{"formula": "Ca4STe4Zn", "sg": "Immm, #71", "xc": "HSE06", "calculated minimum direct energy gap [eV]": 2.142}
{"formula": "BrClN", "sg": "P-1, #2", "xc": "ωB97X", "calculated minimum direct energy gap [eV]": 8.271}
{"formula": "AlGaPSb", "sg": "Pmm2, #25", "case": "+2% biaxial strain parallel to (010)", "xc": "HSE06", "calculated minimum direct energy gap [eV]": 0.788}
{"formula": "Si4H8N2S2", "sg": "C2/c", "case": "-3% biaxial strain in the (100) plane, other dimensions held", "xc": "DD-r²SCANH", "calculated minimum direct energy gap [eV]": 6.107}
{"formula": "SSeZr", "sg": "Pnma, #62", "xc": "HSE06", "calculated minimum direct energy gap [eV]": 1.577}
{"formula": "rhombohedral tetraaluminium tricarbide", "case": "+2% biaxial strain parallel to (10-10)", "xc": "HSE06", "calculated minimum direct energy gap [eV]": 2.850}
{"formula": "monoclinic Cu2S3Si", "case": "+1.5% biaxial strain parallel to (001)", "lab value": "unstrained Cu2S3Si (Cc): band gap = 2.56 eV (powder)", "xc": "HSE12", "calculated minimum direct energy gap [eV]": 2.914, "mh* (harmonic average over directions) [m_e]": 0.850}
{"formula": "Cu2Se3Si", "sg": "Cc, #9", "case": "+1.5% biaxial strain parallel to (010)", "xc": "r2SCAN", "calculated minimum direct energy gap [eV]": 0.611}
{"formula": "rock-salt baria", "lab value": "smallest direct gap = 3.98 eV (NaCl type, single crystal, 2 K, direct gap at X point)", "xc": "HSE06", "calculated minimum direct energy gap [eV]": 3.322}
{"formula": "CdHgMg2S5Zn", "sg": "Cm, #8", "xc": "HISS+SOC", "calculated minimum direct energy gap [eV]": 3.052}
{"formula": "Ag2ZnSnS4", "sg": "I-42m", "xc": "N12-SX", "calculated minimum direct energy gap [eV]": 1.419}
{"formula": "Al4As4CdS", "sg": "R3m, #160", "case": "-1% biaxial strain parallel to (10-10)", "xc": "r²SCAN0", "calculated minimum direct energy gap [eV]": 3.384}